Calculated properties

## Cu₄LaBa (P6/mmm)
r²SCAN results
room-temperature resistivity: 36.3 μΩ·cm

## AlNi₂Ca (R-3m), fixed CaNi₂Ga cell
GGA-PBEsol results
room-temperature resistivity: 10.5 μΩ·cm

## La2NiSi3 (Pmm2)
r²SCAN results
room-temperature resistivity: 68.8 μΩ·cm

## LaZnAl2Si (I4mm)
r²SCAN results
room-temperature resistivity: 25.0 μΩ·cm

## SnInIr₂ (P4/mmm)
r²SCAN results
room-temperature resistivity: 10.8 μΩ·cm

## Ni₂LaZnAs₂ (P-3m1)
GGA-PBEsol results
room-temperature resistivity: 58.3 μΩ·cm

## Au₃Rb₂ (Immm)
PBEsol + spin-orbit coupling results
room-temperature resistivity: 17.0 μΩ·cm

## ordered Zr₀.₅Ti₀.₅Te₂ (P2/m)
PBEsol + spin-orbit coupling results
room-temperature resistivity: 57.0 μΩ·cm

## Ru₄YP₁₂ (Im-3)
r²SCAN results
room-temperature resistivity: 260.0 μΩ·cm

## HfCu2Al (Fm-3m), on the lattice of TiCu2Al
r²SCAN results
room-temperature resistivity: 10.9 μΩ·cm

## ZnNi₆Ta (P-6m2)
GGA-PBEsol results
room-temperature resistivity: 23.8 μΩ·cm

## LaPd2B2C (I4/mmm)
GGA-PBEsol results
room-temperature resistivity: 20.4 μΩ·cm

## hexagonal niobium disilicide
r²SCAN results
room-temperature resistivity: 31.5 μΩ·cm
expt.: resistivity = 50 μΩ cm

## GaFe₆Ge (P4/mmm)
GGA-PBEsol results
room-temperature resistivity: 18.0 μΩ·cm

## CdZnPt₂Sr (I-4m2)
r²SCAN results
room-temperature resistivity: 13.6 μΩ·cm

## PtMo (P4/nmm)
r²SCAN results
room-temperature resistivity: 12.8 μΩ·cm

## CoFe₄Ge₂ (R-3m)
GGA-PBEsol results
room-temperature resistivity: 20.0 μΩ·cm

## Pt₆YB₂ (P6/mmm)
r²SCAN results
room-temperature resistivity: 8.2 μΩ·cm

## CdScY (I4mm)
GGA-PBEsol results
remark: doubtful
room-temperature resistivity: 133.5 μΩ·cm

## AlSc₃N (Cmmm)
GGA-PBEsol results
room-temperature resistivity: 51.2 μΩ·cm
expt.: AlSc3N (Pm-3m): resistivity = 41.2 μΩ cm (single crystal, film, 295 K)

## Al₃PtMg₃Ge₂ (P-62m)
GGA-PBEsol results
room-temperature resistivity: 12.4 μΩ·cm

## NbTaRuC (P-6m2)
r²SCAN results
remark: doubtful
room-temperature resistivity: 58.5 μΩ·cm

## RuY₂ (I4/mcm)
r²SCAN results
room-temperature resistivity: 41.0 μΩ·cm

## Al₇AgY₂ (P-4m2)
GGA-PBEsol results
room-temperature resistivity: 43.1 μΩ·cm

## IrPdB (Fdd2)
r²SCAN results
room-temperature resistivity: 37.0 μΩ·cm

## Zr₃LiN₄ (I4/mmm)
GGA-PBEsol results
room-temperature resistivity: 19.9 μΩ·cm

## Ni3B (Pnma)
r²SCAN results
room-temperature resistivity: 17.0 μΩ·cm
expt.: resistivity = 21 μΩ cm (295 K)

## β-tin (I4₁/amd), (110) in-plane biaxial strain of -2%
GGA-PBEsol results
room-temperature resistivity: 8.6 μΩ·cm
expt.: unstrained Sn (body-centered tetragonal, I41/amd): resistivity = 11 μΩ cm (293 K)

## WSc₂B₆ (P6/mmm)
GGA-PBEsol results
room-temperature resistivity: 10.9 μΩ·cm

## C15 ZrCo2 (Fd-3m)
GGA-PBEsol results
room-temperature resistivity: 42.1 μΩ·cm

## Cu₂Se₃ (Pmma)
r²SCAN results
room-temperature resistivity: 68.7 μΩ·cm

## Sn₂Nb (I4/mmm)
GGA-PBEsol results
room-temperature resistivity: 14.2 μΩ·cm